Within r²SCAN, the (311) surface of AlTi7N8 (Fm-3m) (ending in half a plane of N over 4 Ti and, on the other side, ending in half a plane of N over AlTi3) is found to have a mean surface energy of 2.44 J/m² and a mean tensile surface stress averaged over directions of 0.9 N/m. Ti2ZnN MAX phase was studied in PBEsol+DMFT, where its largest lasting moment of a d shell in the paramagnet equals 0.111 μB, its largest instantaneous moment of a d shell equals 1.575 μB and its mass enhancement of the quasiparticles equals 1.188. Within r²SCAN, Ir2AuZn3 (P4/mmm, tetragonal) is found to have a calculated band gap of 0.0 eV. Within PBEsol0, Ba2H2AtCl (P4mm, tetragonal) is found to have a calculated band gap of 4.7 eV. C2/c BiVO4(010) on P-3m1 Ge2Sb2Te5(0001) was studied in r2SCAN+rVV10, where its work of separation equals 0.33 J/m², its shortest distance across equals 3.11 Å and its interface dipole equals 0.48 eV. IrSn3S (C2/c, monoclinic) was studied in r2SCAN + spin-orbit coupling, where its r2SCAN gap with the coupling equals 0.29 eV. a trigonal Ge2As2Te5 (0001)/rhombohedral Sb2Te3 (0001) junction was studied in r2SCAN+rVV10 with HSE06 band edges, where its valence offset (film less substrate) equals -0.0897 eV and its conduction offset (film less substrate) equals 0.150 eV. SrHgF6 (R-3m, rhombohedral) was studied in r²SCAN, where its electron mass (in the ab plane) equals 7.4 m_e and its electron mass (along c) equals 3.9 m_e. AgIrS2 (R-3m) was studied in PET-OMat-S (machine-learned potential), where its volume equals 20 Å³/atom. C6H12N2PdS4 (P-1) (-2% biaxial strain in the (100) plane) was studied in HSE06+D3, where its calculated band gap equals 3.4 eV. La2PdCuZn4 (Amm2, orthorhombic) was studied in r²SCAN, where its interband ε2 (3 eV) equals 12 and its interband ε2 (5 eV) equals 6.9. Within r²SCAN, Pb(OH)Cl (Pnma) is found to have an elastic constant (C44) of 5.6 GPa, an elastic constant (C55) of 11.7 GPa and an elastic constant (C66) of 13.0 GPa. Within HSE06, ZnInF6 (R-3) (+3.6% shear strain between [0001] and [1-100]) (remark: without LO-TO splitting) is found to have a highest zone-center phonon of 561 cm-1. Within r²SCAN, MoO3 (Pbcm, orthorhombic) (remark: doubtful: two programs disagree under PBEsol) is found to have a formation energy of -2.1 eV/atom. Measurements on MoO3 (Pnma) find a formation enthalpy of -745.3 kJ/mol (298 K, Kubaschewski thermochemical tables). Within r2SCAN+rVV10, Y2Cr2S5 (P2_1/c, monoclinic) is found to have a calculated least direct gap of 0.34 eV. C18Br6 (Fdd2) (at 4.5 GPa) was studied in r2SCAN+D3(BJ), where its lowest optical phonon at the zone centre (negative if imaginary) equals 24.36 cm⁻¹.